According to HSE06, fresnoite-type Na2VO(P2O7) has a calculated least direct gap of 4.37 eV.

At the HSE06 level, orthorhombic CsUNpO6 (space group Imma, no. 74) shows a calculated least direct gap of 2.97 eV.

At the r²SCAN+rVV10 level, trigonal GdInI (space group P-3m1, no. 164) shows a calculated least direct gap of 0.37 eV and a calculated band gap with spin-orbit coupling of 0.10 eV.

As measured, Tl2TeS3 (Pnma) has a smallest direct gap of 1.61 eV (UV/Vis/NIR absorption). According to HSE06, orthorhombic Tl2TeS3 (space group Pnma, no. 62) has a calculated least direct gap of 1.91 eV, a calculated band gap with spin-orbit coupling of 1.60 eV and a calculated least direct gap with spin-orbit coupling of 1.70 eV.

At the r²SCAN+U level, trigonal In2TiF6 (space group P-3m1, no. 164) shows a calculated least direct gap of 2.86 eV.

At the HSE06 level, Ac2ONI (space group I-4m2) shows a calculated least direct gap of 2.50 eV, a calculated band gap with spin-orbit coupling of 2.01 eV and a calculated least direct gap with spin-orbit coupling of 2.38 eV.

At the HSE06 level, monoclinic RbCrVS3 (space group P21/m, no. 11) shows a calculated least direct gap of 0.87 eV.

According to HSE06, monoclinic Ba3PtZrS6 (space group Cc, no. 9) has a calculated least direct gap of 2.62 eV.

At the r²SCAN+D4 level, TbGeSe3 (space group R-3) (remark: 4f levels left out) shows a calculated least direct gap of 1.61 eV.

At the HSE06 level, tetragonal LuSb2O4I (space group P4/mmm, no. 123) shows a calculated least direct gap of 2.09 eV, a calculated band gap with spin-orbit coupling of 1.30 eV and a calculated least direct gap with spin-orbit coupling of 1.70 eV.

According to r²SCANh, lawrencite (ferrous chloride) (space group R-3m, no. 166) has a calculated least direct gap of 2.47 eV.

According to HSE06, trigonal CdZnO2 (space group P3m1, no. 156) has a calculated least direct gap of 1.54 eV and a calculated band gap with spin-orbit coupling of 1.25 eV.

At the r²SCANh level, rhombohedral Ca12Bi7GaGe12O48 (space group R-3, no. 148) shows a calculated least direct gap of 4.03 eV, a calculated band gap with spin-orbit coupling of 3.47 eV, a density of 5.70 g/cm³ and an energy above competing phases of 42 meV/atom.

When Bi2Te2Se (R-3m) is measured, the band gap is 0.3 eV (kawazulite, rhombohedral tetradymite-type, single crystal, 295 K, infrared reflectance with Kramers-Kronig analysis). According to HSE06, tetradymite-type Bi2Te2Se (space group R-3m) has a calculated least direct gap of 0.92 eV.

At the r²SCAN+rVV10 level, monoclinic KCeAlS4 (space group P21/m, no. 11) shows a calculated least direct gap of 0.54 eV.

In experiments on AgTe (Pnma), the band gap is 0.73 eV (orthorhombic). According to HSE06, orthorhombic AgTe (space group Pnma, no. 62) has a calculated least direct gap of 0.86 eV, a calculated band gap with spin-orbit coupling of 0.74 eV and a calculated least direct gap with spin-orbit coupling of 0.74 eV.

According to HSE06, WMoSi2P6 (space group P-3m1) has a calculated least direct gap of 0.88 eV.

According to HSE06, monoclinic zinc tetraphosphide (space group P21/c, no. 14) has a calculated least direct gap of 0.85 eV and a calculated band gap with spin-orbit coupling of 0.69 eV.

At the HSE06 level, triclinic C20H24N2 (space group P-1, no. 2) shows a calculated least direct gap of 3.57 eV and a calculated band gap with spin-orbit coupling of 3.58 eV.

At the HSE06 level, Pt2SeS (space group P-4m2) shows a calculated least direct gap of 1.53 eV, a density of 10.37 g/cm³ and an energy above competing phases of 16 meV/atom.

At the HSE06 level, Li4Mg2SiSe2 (space group P-3m1) shows a calculated least direct gap of 1.83 eV and a calculated band gap with spin-orbit coupling of 1.00 eV.

At the HSE06 level, cubic Cs2TlIrF6 (space group Fm-3m, no. 225) shows a calculated least direct gap of 4.22 eV, a calculated band gap with spin-orbit coupling of 3.61 eV and a calculated least direct gap with spin-orbit coupling of 3.64 eV.

When BN (hexagonal (layered), P63/mmc) is measured, the smallest direct gap is 6.42 eV (film, 300 K, photocurrent excitation spectroscopy). At the HSE06 level, BN (space group P-6m2) shows a calculated least direct gap of 5.95 eV.

According to r2SCAN, YGaNpO6 (space group P-31c) has a calculated least direct gap of 2.12 eV and a calculated band gap with spin-orbit coupling of 1.85 eV.